Simulation summary

* lead tungsten oxide Pb2WO5 (C2/c): r²SCAN net spin moment 0.00 μB per atom
* AlB2-type hafnium diboride (P6/mmm): r²SCAN+rVV10 computed bandgap 0.00 eV [measured: band gap 0 eV (a metal, no gap)]
* SbPS4 (I-4): AM05 volume 24.6 Å^3/atom [measured: SbPS4 (P-1): volume 25.58 Å³/atom (293 K, diffraction)]
* sinoite (disilicon dinitride oxide), under an applied pressure of 3 GPa: PBEsol volume 11.7 Å^3/atom [measured: Si2N2O (Cmc21) at ambient pressure: volume 11.76 Å³/atom (diffraction)]
* Ti-Pt-Al compound Ti2PtAl (I4/mmm): EAM (force field) (remark: doubtful: it relaxed to a cell whose proportions differ from the given one's by over 8%) lowest optical phonon frequency at Γ (imaginary shown as negative) 125.2 cm-1
* Hf-Os-Cu-Al compound Hf2Os2CuAl2 (I4mm): r²SCAN volume 15.8 Å^3/atom
* Ba-Mg-Bi compound BaMgBi2 (I4/mmm): LDA net spin moment 0.00 μB per atom
* barium aluminum molybdenum oxide Ba2AlMoO6 (I4/mmm): r²SCAN+U calculated density 6.54 g/cm^3, E_hull (compound itself excluded from the hull) 51 meV atom⁻¹
* RuP2 (ruthenium diphosphide) (Pnnm), at the lattice parameters of RuAs2: HSE06 computed bandgap 1.28 eV [measured: unstrained RuP2 (Pnnm): optical gap 1.0 eV (298 K, approximate, sintered sample, diffuse reflectance)]
* sodium magnesium zinc nitride Na2MgZnN2 (P-4m2): r²SCAN net spin moment 0.00 μB per atom
* AcN (actinium mononitride) (Fm-3m): PBE calculated density 9.41 g/cm^3, E_hull (compound itself excluded from the hull) 33 meV atom⁻¹, E_coh per atom 5.51 eV per atom, electronic density of states at the Fermi level N(EF) 0.13 per eV per atom
* Pd3Be2 (I4/mmm): r²SCAN enthalpy of formation -0.55 eV per atom
* Pd-Ag-Sn compound Pd2AgSn (P-6m2): r²SCAN enthalpy of formation -0.18 eV per atom
* RbSbTe2 (R-3m): HSE06 computed minimum direct energy gap 1.63 eV
* Lu-Tm-In compound LuTmIn2 (Fm-3m): MACE-MPA-0 (machine-learned potential) volume 25.7 Å^3/atom
* BaSbO2Cl (Cmcm): HSE06 computed minimum direct energy gap 3.99 eV